DFT results

[PBEsol, harmonic] monoclinic Tl₂SrTa₂O₇ (thallium strontium tantalum oxide) (C2/m): lowest optical phonon at Γ (negative if imaginary) by PBEsol = 38 cm⁻¹, highest phonon at Γ without the LO shift by PBEsol = 750 cm⁻¹, lowest phonon among the waves that double the cell (negative if imaginary) by PBEsol = -76 cm⁻¹, most imaginary phonon (negative, or 0 if there is none) by PBEsol = -76 cm⁻¹, top of the phonon spectrum by PBEsol = 900 cm⁻¹
[r2SCAN+rVV10] K2Sc2GeS5 (R3m): volume = 22.3 Å³/atom
[PET-OMAD-S (machine-learned potential)] tetragonal AlAs₂In₂N (I4̄m2): volume = 21.7 Å³/atom
[PET-OMat-S (machine-learned potential)] wurtzite ZnS (P63mc), +2.25% biaxial strain in the (0001) plane: lowest optical phonon at the zone centre (negative if imaginary) = 73.31 cm⁻¹
[HSE06] triclinic gold dichloride (P1̄): computed band gap = 1.48 eV
[HSE06] ZnAlAsSe (R3m): computed least direct gap = 2.36 eV, density = 4.44 g/cm³
[PBEsol] Sn2GeTe3 (P-3m1), +1% uniaxial strain along [0001]: computed band gap = 0.00 eV
[r2SCAN] orthorhombic SrGa₆ intermetallic (Cmmm): energy of formation = -0.24 eV/atom
[PBE] hexagonal trirubidium arsenide, nonmagnetic calculation: energy of formation = -0.26 eV/atom
[PBEsol] hexagonal BaSn₃ intermetallic (P6₃/mmc): logarithmic mean energy of the phonons that couple = 8.1 meV, London penetration depth without defects = 49 nm, coherence length without defects = 490 nm, spread of the superconducting gap over the Fermi surface = 37 %, product of λ and the phonons' mean square energy = 57 meV²
[rev-vdW-DF2] Pd2TeSe3 (Pc), -1.5% biaxial strain in the (001) plane: lattice constant a = 6.277 Å, lattice constant b = 6.220 Å, lattice constant c = 6.531 Å, density = 7.521 g/cm³, mean distance to the nearest neighbour = 2.548 Å, shortest distance from Te to its first shell of neighbours = 2.657 Å
[r2SCAN+rVV10] tetragonal AgYTe₂ (silver yttrium telluride) (P4̄2₁m): density = 6.40 g/cm³, energy above competing phases = 2 meV/atom, cohesive energy = 4.21 eV/atom; vs lab value: density 6.45 g/cm³ (tetragonal, AgGdTe2 type, X-ray)
[r2SCAN] Li2SrGeO4 (I-42m): electronic permittivity = 3.08, lowest optical vibration at Γ = 173 cm⁻¹, highest vibration at Γ, with the longitudinal shift = 795 cm⁻¹, mean frequency of the polar vibrations = 251 cm⁻¹
[HSE06@PBE] wurtzite ZnO (P63mc), -0.8% biaxial strain in the (0001) plane: computed smallest direct gap = 2.576 eV; vs lab value: unstrained ZnO (hexagonal, P63mc): band gap 3.3 eV
[GW (G0W0 from PBE)] rock-salt CsCl (Fm-3m): computed smallest direct gap = 7.644 eV; vs lab value: CsCl (Pm-3m): band gap 8.3 eV
[PBEsol] rhombohedral ScYN₂ (scandium yttrium nitride) (R3m): energy of formation = -1.61 eV/atom
[r2SCAN] tetragonal caesium superoxide (I4/mmm): energy of formation = -0.82 eV/atom; vs lab value: formation enthalpy -286.2 kJ/mol, or -0.9888 eV/atom (single crystal, 298 K)
[r2SCAN+D4] orthorhombic mercuric bromoiodide (Pmmn): density = 6.07 g/cm³, energy above competing phases = 23 meV/atom
[r2SCAN] hexagonal zirconium boride (P6/mmm), lattice fixed to that of TaB₂: resistivity times mean free path, ρλ (along c) = 25.17 10⁻¹⁶ Ω m²
[LDA] trigonal ordered Sn₀.₂₅Ge₀.₇₅ (P3m1), neutral Ge vacancy (next to 4 Ge), supercell size: 36 atoms, chemical potential limit: Ge-rich: defect formation energy = 1.05 eV
[rev-vdW-DF2] germanane (germanium monohydride) (P3̄m1), freestanding sheet, N = 3 layers: mean electron mass = 0.04 m_e
[r2SCAN] silicon(IV) oxide, (001) slab, ~9 Å thick, outermost O replaced by S: electron affinity = 4.06 eV
[r2SCAN] hexagonal Zr₄Al₃ intermetallic (P6/mmm): net moment = 0.00 μB/atom
[PBEsol] tetragonal ordered Nb₀.₅Ta₀.₅C (P4/nmm): phonon-limited resistivity at 300 K = 17.8 μΩ cm
[PET-OMAD-S (machine-learned potential)] Heusler Ga₂IrLi: energy of formation = -0.50 eV/atom
[r2SCAN] trigonal Hf₃In₆Sn₃B₄ (hafnium indium tin boride) (P3̄m1): net moment = 0.00 μB/atom
[PBEsol] ZrHf2C3 (Immm): volume = 12.4 Å³/atom
[HSE06] BaAgTiRuO6 (F-43m): computed least direct gap = 1.23 eV, density = 6.81 g/cm³
[Boltzmann equation in PET-MAD (on a structure that the potential relaxed and DFT didn't)] cubic LiMgP (lithium magnesium phosphide) (F4̄3m), temperature: 300: free path beyond which half of the heat is carried at 300 K by the Boltzmann equation in a learned potential = 35.8 nm
[PBE0@PBE] antifluorite dilithium sulfide, -1% [111] uniaxial strain: computed smallest direct gap = 6.092 eV
[r2SCAN+rVV10] tetragonal NaLaSn₂S₄ (sodium lanthanum tin sulfide) (I4̄m2): energy of formation = -1.27 eV/atom
[PET-MAD-S 1.6 (machine-learned potential)] cubic TaWTi₂ intermetallic (Fm3̄m): lowest optical phonon at the zone centre (negative if imaginary) = 60.24 cm⁻¹